Computed values

Al5C3N in R-3m, #166, spin polarisation off by DFT-r2SCAN → volume 11.3 Å³/atom; vs lab value: Al5C3N (P63mc): volume = 11.22 Å³/atom (diffraction)
ZnCuYAs2 in P3m1, #156 by r²SCAN+rVV10 → volume 19.2 Å³/atom
NiCuAl in P3m1 by DFT-PBEsol → density of states within about 0.2 eV of the Fermi level 0.540 states/eV per atom, mean Fermi velocity 4.927 10⁵ m/s, shear modulus (Hill average) 59.26 GPa, Young's modulus (Hill average) 157.4 GPa, elastic constant C11 232.6 GPa, elastic constant C12 108.6 GPa
SrS2 in I4/mcm by r²SCAN+rVV10 → volume 23.7 Å³/atom
ZrHfO2Se2 in R3, #146 by DFT-r2SCAN → calculated Kane energy of the transition across the least direct gap 0.03 eV
InZnSrP2 in R-3m, #166 by DFT-r2SCAN → density 4.67 g/cm³, energy above competing phases 2 meV/atom
AuNa3Se2 in R-3c, #167 by r²SCAN+rVV10 → lowest optical vibration at Γ 50 cm⁻¹, highest vibration at Γ, with the longitudinal shift 262 cm⁻¹
V2C in P-3m1, #164 by r²SCAN+rVV10 → calculated band gap 0.00 eV; vs lab value: VC0.5 (alloy, orthorhombic, Pbcn): band gap = 0 eV (a metal, no gap)